Calculated properties

1. CoZrF<sub>7</sub> [Cmcm]: DFT-r2SCAN ΔH<sub>f</sub> -3.2 eV/atom
2. molybdenum diphosphide (MoP<sub>2</sub>) [Cmc2<sub>1</sub>]: DFT-PBE ΔH<sub>f</sub> -0.6 eV/atom
3. LiCdBS3 [P31]: DFT-r2SCAN ΔH<sub>f</sub> -0.8 eV/atom
4. orthorhombic CaPbLu₂O₅ [Cmcm]: DFT-PBEsol ΔH<sub>f</sub> -2.9 eV/atom
5. RbRh<sub>2</sub>P<sub>2</sub> [P4/nmm]: r²SCAN+rVV10 ΔH<sub>f</sub> -0.5 eV/atom
6. CaHfF<sub>6</sub> [Fm-3m]: r²SCAN0 ΔH<sub>f</sub> -4.2 eV/atom
7. Ni<sub>2</sub>Pa<sub>3</sub>B<sub>2</sub>N<sub>3</sub> [I4/mmm]: DFT-r2SCAN ΔH<sub>f</sub> -1.2 eV/atom
8. K<sub>2</sub>PdBr<sub>4</sub>Cl<sub>2</sub> [I4/mmm]: r²SCAN+rVV10 ΔH<sub>f</sub> -1.2 eV/atom
9. KBiTi2O6 [Pmm2]: r²SCAN+U ΔH<sub>f</sub> -2.7 eV/atom
10. Mn<sub>2</sub>TiSn [Fm-3m]: DFT-r2SCAN ΔH<sub>f</sub> -0.2 eV/atom
11. NaZnP [P4/nmm]: r²SCAN+rVV10 ΔH<sub>f</sub> -0.5 eV/atom
12. lead orthovanadate (Pb<sub>3</sub>V<sub>2</sub>O<sub>8</sub>) [C2/c]: r²SCAN+rVV10 ΔH<sub>f</sub> -2.1 eV/atom [experimental value: Pb3V2O8 (P21/c): formation enthalpy = -2374 kJ/mol (298 K)]
13. tetragonal NaBiF₂Cl₂ [P4mm]: SevenNet-l3i5 (machine-learned potential) ΔH<sub>f</sub> -1.9 eV/atom
14. NaTlS [P4/nmm]: r²SCAN+rVV10 ΔH<sub>f</sub> -0.8 eV/atom
15. LiFe<sub>2</sub>AsO<sub>6</sub> [R3]: r²SCAN+U ΔH<sub>f</sub> -1.7 eV/atom
16. Zn3PIBr2 [Pm]: r²SCAN+rVV10 ΔH<sub>f</sub> -0.7 eV/atom
17. GaAlTe2 [Pmn21]: DFT-r2SCAN ΔH<sub>f</sub> -0.4 eV/atom
18. rutile hafnia [P4<sub>2</sub>/mnm]: DFT-PBE ΔH<sub>f</sub> -3.4 eV/atom [experimental value: HfO2 (phase not stated): formation enthalpy = -1145 kJ/mol (298 K)]
19. LaZn<sub>5</sub> [P6/mmm]: DFT (LDA) ΔH<sub>f</sub> -0.3 eV/atom [experimental value: formation enthalpy = -188 kJ/mol (at 298 K, by solution calorimetry in tin)]
20. Ba2Co2O5 [Ima2]: r²SCAN+U ΔH<sub>f</sub> -2.0 eV/atom
21. Cu<sub>9</sub>O<sub>8</sub> [Cmmm]: DFT-r2SCAN ΔH<sub>f</sub> -0.7 eV/atom
22. SnPBr [P3m1]: r²SCAN+rVV10 ΔH<sub>f</sub> -0.3 eV/atom
23. NaCaBi [F-43m]: DFT-r2SCAN ΔH<sub>f</sub> -0.8 eV/atom
24. CaMgAg<sub>2</sub> [Fm-3m]: DFT-PBEsol ΔH<sub>f</sub> -0.2 eV/atom
25. 2H-tungsten disulfide [P6<sub>3</sub>/mmc], 2D sheet, 1 ML: PW91 (remark: doubtful: it includes the strain energy of another functional's geometry) ΔH<sub>f</sub> -0.8 eV/atom
26. TbBiTe<sub>3</sub> [R3m]: r²SCAN+rVV10 ΔH<sub>f</sub> -1.0 eV/atom
27. MnCoNi<sub>2</sub> [P4/mmm]: DFT-r2SCAN ΔH<sub>f</sub> -0.1 eV/atom
28. CaAg [Pm-3m]: DFT-r2SCAN ΔH<sub>f</sub> -0.3 eV/atom [experimental value: CaAg (Cmcm): formation enthalpy = -56 kJ/mol (by solution calorimetry)]
29. B<sub>2</sub>TeO<sub>6</sub> [P-3]: r²SCAN+rVV10 ΔH<sub>f</sub> -1.8 eV/atom
30. aluminum antimonate (AlSbO<sub>4</sub>) [I-4]: r²SCAN+rVV10 ΔH<sub>f</sub> -2.0 eV/atom
31. cadmium selenide (CdSe) [P6<sub>3</sub>/mmc]: DFT-PBE ΔH<sub>f</sub> -0.5 eV/atom [experimental value: CdSe (P63mc): formation enthalpy = -144 kJ/mol (at 298 K, from vapour pressures and emf measurements)]
32. K2Ag2SiS4 [Ibam]: r²SCAN+rVV10 ΔH<sub>f</sub> -0.9 eV/atom